Simulation summary

Compound & Space group & Case & Theory & Result & measured \\
\hline
Zn$_{3}$S$_{2}$Cl$_{2}$ & Cm, no. 8 & - & r²SCAN & volume 22.6 Å³/atom & - \\
cubic gallium(III) phosphide & - & +1.6% (001) biaxial strain & GGA-PBE & hole mass (harmonic mean over directions) 0.202 m_e; energy relative to the unstrained cell 4.476 meV/atom; mean in-plane stress, positive in tension 2.010 GPa & unstrained GaP (F-43m): hole mass = 0.6 m_e (single value) \\
ordered Na$_{1.5}$Li$_{0.5}$TiO$_{3}$ & P1, no. 1 & - & HSE & volume 12.6 Å³/atom & - \\
RhPt & P4/mmm, no. 123 & - & GGA-PBEsol & longitudinal speed of sound in a polycrystal 5.156 km/s; transverse speed of sound in a polycrystal 2.691 km/s; elastic Debye temperature 369.7 K & - \\
Ba$_{2}$MnHg$_{2}$As$_{2}$O$_{2}$ & I4/mmm, no. 139 & - & r²SCAN & density 8.06 g/cm³; cohesive energy 3.54 eV/atom; states at Fermi level 0.054 per eV per atom & - \\
K$_{3}$Ra$_{2}$BaSb$_{3}$ & Imm2, no. 44 & - & r²SCAN & density 4.08 g/cm³; cohesive energy 2.62 eV/atom & - \\
Sc$_{3}$InAl$_{2}$N$_{6}$ & C2, no. 5 & neutral Sc on the Al site (ScAl) (site 2 of 2), 36-atom simulation cell, with respect to the elemental phases & GGA-PBEsol & formation energy -1.54 eV & - \\
lithium metagermanate (Li$_{2}$GeO$_{3}$) & Cmc2$_{1}$, no. 36 & - & HSE & calculated band gap 5.60 eV & optical gap = 6.0 eV \\
TaNbWC3 & I4mm & - & PET-OMAD-S (machine-learned potential) & lowest optical phonon at the zone centre (negative if imaginary) 77.29 cm⁻¹ & - \\
LuAlCO & P6$_{3}$mc, no. 186 & - & r²SCAN & calculated band gap 1.71 eV & - \\
Li$_{2}$Ba$_{3}$CuAs$_{3}$ & P$\bar{6}$m2, no. 187 & - & r2SCAN+rVV10 & volume 26.0 Å³/atom & - \\
antifluorite lithium selenide & Fm$\bar{3}$m, no. 225 & +1.5% (001) biaxial strain & GW (G₀W₀@PBEsol) & calculated smallest direct gap 4.876 eV & - \\
HfTaSi4 & C2/m & - & r²SCAN & density 8.421 g/cm³; mean distance to the nearest neighbour 2.524 Å; lattice constant a 14.36 Å; lattice constant b 3.601 Å; lattice constant c 7.199 Å; β of the conventional cell 90.05 ° & - \\
LiScAu$_{2}$Sb$_{2}$ & P$\bar{4}$m2, no. 115 & - & HSE & band gap by HSE06 0.00 eV & - \\
lutetium oxyhydroxide (LuO(OH)) & Pmn2$_{1}$, no. 31 & - & r²SCAN & density 7.94 g/cm³; cohesive energy 5.90 eV/atom & - \\
YBeB$_{3}$ & P4/mbm, no. 127 & - & r²SCAN & density 3.79 g/cm³; cohesive energy 5.70 eV/atom; states at Fermi level 0.276 per eV per atom & - \\